Q: What does r2SCAN+D4 give for monoclinic Mo2TeBr5 (No. 12) (without spin polarization)?
A: The density is 5.51 g/cc and the electronic DOS g(EF) is 0.394 per eV per atom.

Task: estimate the PET-OMat-S (machine-learned potential) result for monoclinic PdCrOSe (No. 6) (uniaxial strain ∥ [100]: -1.5%) (remark: doubtful: it relaxed to a cell whose proportions differ from the given one's by over 8%).
Answer: strain energy 1.818 meV atom⁻¹ and uniaxial stress σ (positive in tension) -1.534 GPa

Task: estimate the r²SCAN result for cubic NaSbF6 (No. 225) (uniaxial strain ∥ [111]: -1.5%) (remark: doubtful).
Answer: hole effective mass mh* harmonically averaged over directions 4.809 mₑ and uniaxial stress σ (positive in tension) -0.169 GPa

Task: estimate the r2SCAN+rVV10 result for monoclinic scandium hafnium selenide (ScHfSe4) (No. 10).
Answer: volume 24.7 Å3/atom

Q: What does HSE06 give for monoclinic Tl4Cs2SbF9 (No. 8)?
A: The computed band gap is 4.10 eV.

Q: What does PBE give for rock-salt ZnSe?
A: The ΔHf is -0.40 eV atom⁻¹.
Experimentally, ZnSe (F-43m) has a formation enthalpy of -163.2 kJ/mol (298 K).

Task: estimate the r²SCAN result for hexagonal tantalum hydride (TaH2) (No. 186).
Answer: density 13.19 g/cc and electronic DOS g(EF) 0.21 per eV per atom

Task: estimate the r²SCAN result for triclinic VB3O7 (No. 1).
Answer: ΔHf -2.48 eV atom⁻¹

Task: estimate the r²SCAN result for tetragonal lithium silicide (Li4Si) (No. 87).
Answer: density 1.20 g/cc, signed distance to the hull of all other phases (positive above) 16 meV atom⁻¹, E_coh 2.42 eV atom⁻¹ and electronic DOS g(EF) 0.12 per eV per atom

Q: What does r²SCAN give for orthorhombic ZnCaNBr (No. 63)?
A: The total magnetic moment per atom is 0.00 Bohr magnetons per atom.

Task: estimate the PBEsol result for tetragonal perovskite TiPbO3 (pressure: 5 GPa).
Answer: hole effective mass mh* harmonically averaged over directions 0.433 mₑ

Task: estimate the PET-OMAD-S (machine-learned potential) result for monoclinic yttrium tantalum selenide (YTaSe4) (No. 13).
Answer: volume 24.2 Å3/atom

Q: What does HSE06@PBE give for rhombohedral ordered LiTa0.5Nb0.5O3 (No. 148)?
A: The computed band gap is 4.73 eV.

Task: estimate the r²SCAN result for tetragonal U2BC2 (No. 139).
Answer: compression modulus 189 GPa

Task: estimate the VASP (PBEsol with hybrid band edges) result for GaSe grown at 800 °C (anion share 1) with Mg at a doping level of 10^17.55 cm⁻³.
Answer: log10 of the free hole concentration p in cm⁻³ 15.48 and log10 of the compensating charge concentration in cm⁻³ 17.07

Q: What does Golden-rule ionisation rates on PBE orbitals with energies corrected to HSE06 give for 10 µm of 3C-SiC, doped to 5e15 cm⁻³?
A: The ionization threshold energy of holes is 3.60 eV.

Task: estimate the r²SCAN result for monoclinic thallium titanium sulfide (Tl2TiS3) (No. 11).
Answer: density 6.38 g/cc and E_coh 3.95 eV atom⁻¹

Q: What does PBEsol+DMFT at 600 K give for tetragonal barium lanthanum manganese oxide (BaLaMnO4) (No. 107) (double counting: following, kelvin: 600)?
A: The magnetic-ion character at the poorer band edge in DMFT, set to 0 if gapless or if a wide band determines the gap is 56 %.

Task: estimate the r²SCAN result for hexagonal lanthanum beryllium boride (LaBeB) (No. 187).
Answer: ΔHf 0.01 eV atom⁻¹

Q: What does PBEsol give for hexagonal titanium molybdenum aluminum carbide (TiMoAlC) (No. 186)?
A: The computed band gap is 0.00 eV.

Task: estimate the PBEsol result for cubic ordered Rb0.5K0.5MgF3 (No. 225) (remark: doubtful).
Answer: hole effective mass mh* harmonically averaged over directions 2.452 mₑ

Q: What does PET-OMAD-S (machine-learned potential) give for orthorhombic Ru-Os-Al compound RuOsAl4 (No. 65)?
A: The isotropic shear modulus μ (Hill approximation) is 111.3 GPa, the VRH Young's modulus is 275.6 GPa, the frequency of the highest optical mode at Γ in the computed cell is 436.9 cm⁻¹, the mixing energy relative to OsAl2 and RuAl2 in the I4/mmm structure is -0.274 meV atom⁻¹, the isotropic Poisson ratio (VRH) is 0.238 and the polycrystalline longitudinal sound velocity is 6.341 km s⁻¹.

Q: What does r²SCAN give for KCuZrSe3 (Cmcm)?
A: The density is 4.90 g/cc and the E_coh is 4.33 eV atom⁻¹.

Task: estimate the r2SCAN with independent particles and HSE06's gap, at long wavelengths result for rhombohedral rubidium bromide (RbBr3) (No. 166).
Answer: long-wavelength birefringence in the independent-particle approximation 0.999 and index of refraction n(λ → ∞) at the independent-particle level 2.02

Task: estimate the r²SCAN result for tetragonal rubidium silver palladium oxide (RbAgPd2O4) (No. 139).
Answer: G-modulus 29 GPa and Young's modulus 79 GPa

Q: What does PBEsol give for gamma-CuTi-type AgZr (uniaxial strain ∥ [110]: +2.4%)?
A: The volume is 19.6 Å3/atom.
In the lab, unstrained AgZr (P4/nmm) shows a volume of 19.85 Å³/atom (diffraction).

Q: What does r2SCAN, of the electrons alone, at long wavelengths give for tetragonal TiOF2 (No. 123)?
A: The refractive index is 2.033 and the birefringence is 0.938.

Q: What does r²SCAN give for orthorhombic yttrium iron silicide (YFeSi2) (No. 63)?
A: The maximum atomic magnetic moment μ_max is 2.60 μB, the magnetization is 0.00 T, the absolute value of the spin polarization at EF is 0.0 % and the energy of the lowest non-ferromagnetic order relative to the ferromagnetic state is -7 meV per magnetic atom.

Q: What does PBEsol give for tetragonal Ni-Ag-Al compound NiAgAl (No. 107)?
A: The ΔHf is -0.26 eV atom⁻¹.

Q: What does r2SCAN+U give for tetragonal cobalt niobium oxide (CoNbO4) (No. 109)?
A: The G-modulus is 111 GPa and the Young's modulus is 288 GPa.

Task: estimate the r²SCAN result for spinel Cr2CdSe4.
Answer: largest atomic spin magnetic moment 2.896 μB

Q: What does r2SCAN+rVV10 give for RbGe3As3 (Pnma)?
A: The ΔHf is -0.26 eV atom⁻¹.